{"compound": "Ga2Ni3Mg", "space_group": "P63/mmc, hexagonal", "method": "r2SCAN meta-GGA", "shear modulus [GPa]": 69, "Young's modulus [GPa]": 177}
{"compound": "In5Ag2Ca", "space_group": "Immm, orthorhombic", "method": "r2SCAN meta-GGA", "colour CIELAB (L*)": 89, "colour CIELAB (a*)": 1, "colour CIELAB (b*)": 3, "colour CIELAB (C*)": 3}
{"compound": "TiCuO3", "space_group": "Pnma, orthorhombic", "method": "DFT (PBEsol)", "reflectance at 589 nm [%]": 28.60, "refractive index at 589 nm": 3.086, "extinction coefficient at 589 nm": 0.769, "refractive index at 193 nm": 1.930, "extinction coefficient at 193 nm": 1.332}
{"compound": "TlK4F5", "space_group": "I4/m, tetragonal", "method": "r2SCAN meta-GGA", "electrons per atom (filled shells, K 3p)": 6.0, "band centre from the valence band top (filled shells, K 3p) [eV]": -11.59, "electrons per atom (filled shells, Tl 6s)": 1.8, "band centre from the valence band top (filled shells, Tl 6s) [eV]": -2.86, "electrons per atom (filled shells, Tl 6p)": 0.5, "band centre from the valence band top (filled shells, Tl 6p) [eV]": -2.65}
{"compound": "Li4CrVO6", "space_group": "C2", "method": "r²SCAN+U", "nearest neighbours (V–O) [Å]": 1.87, "nearest neighbours (Cr–O) [Å]": 1.97, "nearest neighbours (Li–O) [Å]": 2.01}
{"compound": "VTaGaO6", "space_group": "P42nm, tetragonal", "method": "r²SCAN+U shifted to the HSE06 gap", "onset of direct absorption at 1 per μm [eV]": 3.20, "calculated onset above band gap [eV]": 0.01, "onset of direct absorption at 10 per μm [eV]": 4.30, "direct absorption at 589 nm [per μm]": 0.00, "efficiency of an ideal solar cell 0.5 μm thick by direct absorption [%]": 2.1}
{"compound": "W5Ti", "space_group": "Cmmm, orthorhombic", "method": "r2SCAN meta-GGA", "electrons per atom (filled shells, Ti 3d)": 2.9, "band centre from the Fermi level (filled shells, Ti 3d) [eV]": -1.56, "electrons per atom (filled shells, W 5d)": 5.0, "band centre from the Fermi level (filled shells, W 5d) [eV]": -2.59}
{"compound": "In3(BF4)F2", "space_group": "Cmcm", "method": "HSE06 hybrid DFT", "calculated band gap [eV]": 2.57}
{"compound": "Y3NdS6(100)", "space_group": "P21/m, monoclinic", "system": "t_film = 10.3 Å", "method": "HSE06 hybrid DFT", "largest spin moment on one atom [μB]": 2.847}
{"compound": "Co2TiB4(001)", "space_group": "Immm, orthorhombic", "system": "Co termination above B", "method": "r2SCAN meta-GGA", "tensile surface stress averaged over directions [N/m]": 3.5}
{"compound": "SnCd6S3Se4", "space_group": "Cm, monoclinic", "system": "ε_biax = -2% in the (001) plane", "method": "DFT (PBEsol)", "density of states within about 0.4 eV of the Fermi level [states/eV per atom]": 0.082, "energy relative to the unstrained cell [meV/atom]": 6.934, "mean in-plane stress, positive in tension [GPa]": -2.456}
{"compound": "YSrKCl6", "space_group": "P-31c, trigonal", "method": "r²SCAN+rVV10", "calculated least direct gap [eV]": 5.80}
{"compound": "chalcopyrite-type LiPN2(110)", "method": "r2SCAN meta-GGA", "surface ionization energy [eV]": 6.32}
{"compound": "3R-ScCuO2", "method": "HSE06 hybrid DFT", "calculated band gap [eV]": 3.60, "lab value": "optical gap = 3.88 eV (3-layer polytype, powder, UV-vis absorption spectra)"}
{"compound": "MnRaO2Br", "space_group": "Cmcm, orthorhombic", "method": "r²SCAN+U", "distance to the next valence band of its spin [eV]": 0.12}
{"compound": "Lu2Zr2O7", "space_group": "C2/m", "system": "electrons", "method": "r²SCAN with spin–orbit coupling", "highest power factor over relaxation time (300 K) [×10¹⁰ W/(m K² s)]": 2.9, "highest power factor over relaxation time (600 K) [×10¹⁰ W/(m K² s)]": 8.0, "highest power factor over relaxation time (900 K) [×10¹⁰ W/(m K² s)]": 14}
{"compound": "PdMgTe", "space_group": "F-43m, cubic", "method": "r2SCAN meta-GGA", "lowest optical phonon at the zone centre (negative if imaginary) [cm⁻¹]": 110.3}
{"compound": "HfMgSiO5", "space_group": "Cc, monoclinic", "system": "at p = 12 GPa", "method": "DFT (PBEsol)", "lowest optical phonon at the zone centre (negative if imaginary) [cm⁻¹]": -27.40, "mean electronic relative permittivity": 3.521, "long-wavelength refractive index (mean over directions)": 1.876}
{"compound": "Ba2Pt4AgBi3", "space_group": "P-4m2", "method": "r²SCAN+rVV10", "resistivity times mean free path along worst axis [×10⁻¹⁶ Ω m²]": 28.6}
{"compound": "Ba3GeS5", "space_group": "P-43m, cubic", "method": "MACE-MPA-0 (machine-learned potential)", "volume [Å³/atom]": 32.6, "lab value": "Ba3GeS5 (Pnma): volume = 27.49 Å³/atom (296 K, diffraction)"}
{"compound": "scheelite-type Mo2LaNaO8", "space_group": "I-4, tetragonal", "method": "r2SCAN meta-GGA", "distance to the next valence band [eV]": 0.00}
{"compound": "CrTiB", "space_group": "C2/m, monoclinic", "method": "r2SCAN meta-GGA", "mean interband ε2 from 800 to 2500 nm": 33}
{"compound": "CaZnAsO5H", "space_group": "P212121, orthorhombic", "method": "r2SCAN meta-GGA", "mean electron effective mass [m_e]": 0.43}
{"compound": "ordered Hg0.25Cd0.75O", "space_group": "Pmmm, orthorhombic", "system": "+3% axial strain in the [010] direction", "method": "WC", "calculated band gap [eV]": 0.00}